Calculated properties

1. Ca2AgWO6 [P21/c]: r2SCAN meta-GGA electric field gradient (EFG) V_zz at tungsten nuclei 17.1 ×10²¹ V/m², asymmetry parameter η of the W EFG tensor 0.37
2. MgMn₂O₄ [I4₁/amd, #141]: r2SCAN+U lattice vibrational free energy at 50 K 71 meV atom⁻¹, lattice vibrational free energy at 100 K 71 meV atom⁻¹, lattice vibrational free energy at 200 K 64 meV atom⁻¹, lattice vibrational free energy at 298 K 51 meV atom⁻¹, lattice vibrational free energy at 600 K -25 meV atom⁻¹, lattice vibrational free energy at 1000 K -180 meV atom⁻¹
3. NaAlGe [P4/nmm, #129]: r2SCAN meta-GGA ε′(633 nm) 19, ε″(633 nm) 2.9
4. EuCoOS [P63mc]: r2SCAN meta-GGA (remark: may be too low, without LO-TO splitting) upper limit of the phonon spectrum 525 1/cm
5. Ga1.917Rh0.083Se3 [Cc], random alloy: r2SCAN meta-GGA mixing energy per atom (ΔE_mix) 19.8 meV atom⁻¹, regular-solution coefficient of the mixing energy 1.239 eV per shared site, net spin magnetization 0.03 μ_B/atom, crystallographic density D_x 5.01 g/cm3, volume expansion relative to Vegard's rule 0.4 %
6. BaPdSb₃ [Cmcm, #63]: r2SCAN+rVV10 Ba 5d projected DOS at the Fermi level (states/eV per Ba atom) 0.22, Pd 4d projected DOS at the Fermi level (states/eV per Pd atom) 0.30, Sb 5s projected DOS at the Fermi level (states/eV per Sb atom) 0.059, Sb 5p projected DOS at the Fermi level (states/eV per Sb atom) 0.40
7. Ag2MgInF7 [Imma], holes: r2SCAN + SOC (remark: The holes are so heavy that they may hop rather than move in bands, which the calculation assumes) Seebeck coefficient α for a doping density of 1e+18/cm³ at 300 K 838 μV K⁻¹, Seebeck coefficient α for a doping density of 1e+19/cm³ at 300 K 640 μV K⁻¹, Seebeck coefficient α for a doping density of 1e+20/cm³ at 300 K 442 μV K⁻¹, Seebeck coefficient α for a doping density of 1e+21/cm³ at 300 K 243 μV K⁻¹
8. TaRhP [P31m, #157], Rh_{P}⁰ (9-fold site), 27-atom cell, from the pure elements: r2SCAN meta-GGA formation energy 1.8 eV
9. KCu3S2 [C2/m], on the r2SCAN structure: PBE0 calculated bandgap energy 2.2 eV [measured: band gap 1.46 eV (powder, UV-vis absorption)]
10. CaPdNi₃B [P6/mmm, #191], Al_{B}, 1 in 6: r2SCAN meta-GGA energy of substitution 1.5 eV
11. monoclinic tantalum ditelluride (201̄)/cubic rubidium bromide (100): r2SCAN+rVV10 closest atomic contact across the interface 3.64 Å, interface dipole barrier 0.308 eV
12. Co₂(SeO₃)F₂ [Pnma, #62]: r2SCAN+U V/N 12 Å³ per atom [measured: volume 12.16 Å³/atom (293 K, diffraction)]
13. LiNpSe₂ [R3̄m, #166]: r2SCAN meta-GGA total magnetic moment per atom 1.0 μ_B/atom
14. ZrSi₂ [P6₄22, #181], on the lattice of TaSi2: HSE06 hybrid DFT near-Fermi-level density of states (DOS, window half-width ≈ 0.2 eV) 0.317 states/eV per atom
15. HfTiSe₂Te₂ [P3̄m1, #164]: LDA (VWN) (remark: doubtful) near-Fermi-level density of states (DOS, window half-width ≈ 0.2 eV) 0.475 states/eV per atom
16. LaCu3Ru4O12 [Im-3]: r2SCAN meta-GGA averaged La self-IFC 151 N/m, averaged Cu self-IFC 238 N/m, averaged Ru self-IFC 386 N/m, averaged O self-IFC 188 N/m
17. VSi2 on Si(110), with segregated Pd: r2SCAN meta-GGA interface energy 1.16 J/m²
18. Bi₃ScO₆ [P2₁/c, #14]: r2SCAN + SOC spin-orbit-induced spin splitting in the valence band 0.00 meV, VB spin-splitting coefficient α 0.00 eV Å, conduction-band spin splitting 0.00 meV, spin-splitting strength α in the conduction band 0.00 eV Å
19. RaMgF₄ [Cmc2₁, #36]: r2SCAN meta-GGA NN Mg–F separation 1.93 Å, NN Ra–F separation 2.70 Å
20. Cu₃(PO₄)₂ [P1̄, #2]: HSE06 hybrid DFT mean free path above which phonons carry half of the heat at 300 K (Boltzmann transport, HSE06) 26.2 nm, fractional four-phonon scattering rate Γ_4/Γ_tot of heat-carrying phonons at 300 K from the HSE06 Boltzmann transport equation (BTE) 15.9 %
21. full-Heusler MnCo₂Sn, +3% biaxial strain in the (001) plane: HSE06 hybrid DFT calculated bandgap energy 0.0 eV
22. Cu₂(AsO₄)Cl [P2₁/m, #11], at 600 K: r2SCAN meta-GGA 50% quantile of the κ_L-weighted phonon frequency distribution for a 100 nm grain size 58 1/cm, 90% quantile of the κ_L-weighted phonon frequency distribution for a 100 nm grain size 220 1/cm
23. Y₁₂MgFe₆ [Im3̄, #204]: r2SCAN + SOC orbital moment μ_L of Y for spins parallel to the a axis -0.003 Bohr magnetons, orbital moment μ_L of Fe for spins parallel to the a axis 0.039 Bohr magnetons
24. Nb2C [Pbcn], (010) surface, ending in Nb2C over Nb2C: r2SCAN meta-GGA directionally averaged tensile surface stress 1.8 N/m
25. Pd₂CuGe [Fm3̄m, #225]: DFT (PBEsol) near-Fermi-level density of states (DOS, window half-width ≈ 0.2 eV) 0.458 states/eV per atom, Fermi velocity averaged over the Fermi surface 7.316 10⁵ m/s, elastic stiffness c11 176.9 GPa, elastic stiffness c12 180.3 GPa, elastic stiffness c44 70.61 GPa
26. HfNiGa [P6̄2m, #189]: r2SCAN meta-GGA calculated bandgap energy 0.0 eV
27. Gd₂ZrO₅ [C2/c, #15]: HSE06, on the structure from r2SCAN+U, of the electrons alone, at long wavelengths n_max − n_min 0.064, optical index n 2.017
28. Ba4P2ClBr [P2/m]: r2SCAN meta-GGA formation enthalpy -1.9 eV per atom
29. antiperovskite Mn₃IrN: r2SCAN meta-GGA ε′(633 nm) 4.9, ε″(633 nm) 23
30. NbZnGa [P6₃/mmc, #194]: DFT-LDA (remark: doubtful: it includes the strain energy of another functional's geometry) formation enthalpy -0.2 eV per atom
31. Fr₄HfS₄ [I4̄2m, #121]: r2SCAN+rVV10 energy above the convex hull 8 meV atom⁻¹, crystallographic density D_x 5.57 g/cm3, formation energy E_f calculated with spin–orbit coupling (SOC) -1.548 eV per atom
32. YPt₂In₃ [P6/mmm, #191]: r2SCAN meta-GGA shear modulus G 43.6 GPa, elastic modulus 116 GPa, Poisson's ratio σ 0.33, crystallographic density D_x 10.7 g/cm3, hydrostatic bulk modulus 108 GPa, universal anisotropy index A^U 0.36